Calculations on monoclinic Cu2 Na3 Se4 Y1 [P21/m, no. 11] with a learned potential, harmonic, on a structure that the potential relaxed and DFT didn't yield a ratio of the lowest phonon gap's upper edge to its lower (1 if there is no gap) by a learned potential of 1, a zero-point energy by a learned potential of 25.5 meV per atom and a vibrational entropy at 298 K by a learned potential of 383 J/(mol K).
Calculations on tetragonal Cu1 W1 [P4/nmm, no. 129] with DFT-PBEsol yield a lowest optical phonon at the zone centre (negative if imaginary) of 84.06 cm⁻¹, a mean linear thermal expansion coefficient at 300 K of 8.351 10⁻⁶/K, a thermal expansion coefficient across the c axis at 300 K of 4.599 10⁻⁶/K, a thermal expansion coefficient along the c axis at 300 K of 15.86 10⁻⁶/K, a mean Grüneisen parameter at 300 K of 1.960 and a heat capacity at constant pressure at 300 K of 49.12 J/(mol K).
With PET-OMAD, quasi-harmonic to first order, at constant pressure (on a structure that the potential relaxed and DFT didn't), we obtain for hexagonal Nb1 Os3 [P63/mmc, no. 194] a heat capacity at constant pressure at 300 K by a learned potential of 97.6 J/(mol K).
With PBEsol, harmonic, we obtain for monoclinic Ba1 S2 Sn1 [P21/c, no. 14] a ratio of the lowest phonon gap's upper edge to its lower (1 if there is no gap) by PBEsol of 1.28, a zero-point energy by PBEsol of 26.8 meV per atom and a vibrational entropy at 298 K by PBEsol of 158.0 J/(mol K).
Calculations on rhombohedral In1 Na1 Se2 [R-3m, no. 166] with DFT-PBEsol yield a lowest optical phonon at the zone centre (negative if imaginary) of 93.52 cm⁻¹, a mean linear thermal expansion coefficient at 300 K of 20.08 10⁻⁶/K, a thermal expansion coefficient across the c axis at 300 K of 16.39 10⁻⁶/K, a thermal expansion coefficient along the c axis at 300 K of 27.48 10⁻⁶/K, a mean Grüneisen parameter at 300 K of 1.468 and a heat capacity at constant pressure at 300 K of 99.16 J/(mol K).
Calculations on tetragonal Li1 N1 Sr1 [P42/mmc, no. 131] with r²SCAN, harmonic yield a ratio of the lowest phonon gap's upper edge to its lower (1 if there is no gap) by r2SCAN of 1.22, a top of the phonon spectrum by r2SCAN of 647 cm⁻¹, a frequency of the lowest optical phonon at the zone's centre by r2SCAN (negative if imaginary) of 118 cm⁻¹, a harmonic heat capacity at 298 K by r2SCAN of 62.1 J/(mol K), a mean frequency of Sr's vibrations by r2SCAN of 133 cm⁻¹ and a root-mean-square displacement of Sr along one axis at 298 K by r2SCAN of 0.09 Å.
With DFT-PBEsol, we obtain for cubic Bi4 Ni4 Sc3 Y1 [P-43m, no. 215] a mean linear thermal expansion coefficient at 300 K of 11.13 10⁻⁶/K, a mean Grüneisen parameter at 300 K of 1.667, a heat capacity at constant pressure at 300 K of 289.1 J/(mol K) and an entropy at 298.15 K of 416.8 J/(mol K).
Calculations on trigonal As1 Ba1 H1 Hg1 [P3m1, no. 156] with r²SCAN, harmonic, at constant volume yield a harmonic heat capacity at 298 K by r2SCAN of 81.2 J/(mol K).
In experiments on SiO2 (stishovite, P42/mnm) at ambient pressure, the linear thermal expansion coefficient is 8 10⁻⁶/K (along a, 291 to 773 K), the linear thermal expansion coefficient is 7.8 10⁻⁶/K (along a, 300 K), the linear thermal expansion coefficient is 4.1 10⁻⁶/K (along c, 298 to 673 K), the Grüneisen parameter is 1.273 (single crystal, 298 K, Hill average from single-crystal constants, Brillouin scattering) and the heat capacity is 42.2 J/(mol K) (298 K, assessed from experimental data). With DFT-PBEsol, we obtain for stishovite (SiO2) [P42/mnm, no. 136] (at p = 8 GPa) a lowest optical phonon at the zone centre (negative if imaginary) of 206.7 cm⁻¹, a mean linear thermal expansion coefficient at 300 K of 3.382 10⁻⁶/K, a thermal expansion coefficient across the c axis at 300 K of 4.073 10⁻⁶/K, a thermal expansion coefficient along the c axis at 300 K of 2.000 10⁻⁶/K, a mean Grüneisen parameter at 300 K of 1.119 and a heat capacity at constant pressure at 300 K of 41.19 J/(mol K).
Experimentally, Pb (Fm-3m) has a linear thermal expansion coefficient of 29 10⁻⁶/K (293 K, selected literature value), a Grüneisen parameter of 2.7 (polycrystal, lattice part, low-temperature limit, low-temperature thermal expansion), a heat capacity of 26 J/(mol K) (273 K) and a standard entropy of 64.81 J/(mol K) (cubic, 298 K). With DFT-PBEsol, we obtain for fcc Pb a mean linear thermal expansion coefficient at 300 K of 23.68 10⁻⁶/K, a mean Grüneisen parameter at 300 K of 2.390, a heat capacity at constant pressure at 300 K of 26.46 J/(mol K) and an entropy at 298.15 K of 62.20 J/(mol K).
With PBEsol, quasi-harmonic to first order, at constant pressure, we obtain for hexagonal B6 Re1 [P-6m2, no. 187] a heat capacity at constant pressure at 300 K by PBEsol of 103.6 J/(mol K).
With r²SCAN, harmonic, we obtain for orthorhombic Pb1 Y1 [Cmcm, no. 63] a ratio of the lowest phonon gap's upper edge to its lower (1 if there is no gap) by r2SCAN of 1.17, a zero-point energy by r2SCAN of 18.8 meV per atom and a vibrational entropy at 298 K by r2SCAN of 91.0 J/(mol K).